r2SCAN predicts that HfSb2 in P4/nmm (+4.5% shear strain between [110] and [001]) has a calculated energy gap of 0.00 eV.
r2SCAN gives PdSn in Pnma (uniaxial [010] strain of -1.6%) a calculated energy gap of 0.00 eV. In experiments on unstrained PdSn (B31, Pnma), the band gap is 0 eV (a metal, no gap).
HSE06 predicts that Sr3Ag2As4 in C2/m has a calculated energy gap of 0.00 eV.
HSE06 predicts that N₂S₂SeY₄ in C2/m has a calculated energy gap of 2.27 eV.
HSE06+D3 gives C3H3BrN2O3 in P21/m a calculated energy gap of 4.31 eV.
HSE06 gives Ir₃Sc in I4/mmm a calculated energy gap of 0.00 eV.
HSE06 gives CsIN in C2/m a calculated energy gap of 4.43 eV.
HSE03 predicts that AlGeLa₂ in C2 has a calculated energy gap of 0.00 eV.
HSE06 gives B₂NiY in Amm2 (at the lattice parameters of YNiC₂) a calculated energy gap of 0.00 eV.
HISS gives ordered Cd₀.₆Zn₀.₄Te in Cm a calculated energy gap of 2.09 eV. Experimentally, Cd0.6Zn0.4Te (alloy, F-43m) has a band gap of 1.84 eV (film, 4.5 K, exciton photoluminescence plus binding energy).
HSE06 predicts that BrCl₄GaSn in C2/m has a calculated energy gap of 3.92 eV.
r2SCAN+rVV10 predicts that PtTiF7 in C2/c has a calculated energy gap of 1.56 eV.
HSE06 predicts that KLiO in Cmce has a calculated energy gap of 4.12 eV.
HSE06 predicts that Cs3KCd2F9 in P-3m1 has a calculated energy gap of 0.00 eV.
HSE06 predicts that U2SbO2 in I4/mmm has a calculated energy gap of 0.00 eV.
HSE06 gives LaReO4(CO3) in P21 a calculated energy gap of 4.81 eV.
r2SCAN gives HfNiY in P4/nmm a calculated energy gap of 0.00 eV.
PBEsol predicts that anticotunnite GeMg₂ (under biaxial strain of -1.6% in the (001) plane) has a calculated energy gap of 0.00 eV. When unstrained GeMg2 (antifluorite, Fm-3m) is measured, the band gap is 0.54 eV (298 K, indirect).
r2SCAN gives Ir₂LaZr₂ in I4/mmm a calculated energy gap of 0.00 eV.
HSE06 predicts that AsBa₂Rh in Amm2 has a calculated energy gap of 0.00 eV.
r2SCAN+D3(BJ) gives HfOI2 in R3m (at 0.5 GPa) a calculated energy gap of 1.38 eV.
HSE06 predicts that Pb₂S₂SeZn in Cmc2₁ (at the lattice parameters of Cd₂ZnS₂Se) has a calculated energy gap of 1.36 eV.
OFR2 predicts that Au₃BiIn in P3m1 (under biaxial strain of +3% in the (0001) plane) has a calculated energy gap of 0.00 eV.
r2SCAN predicts that CuZn₃ in P6₃/mmc has a calculated energy gap of 0.00 eV.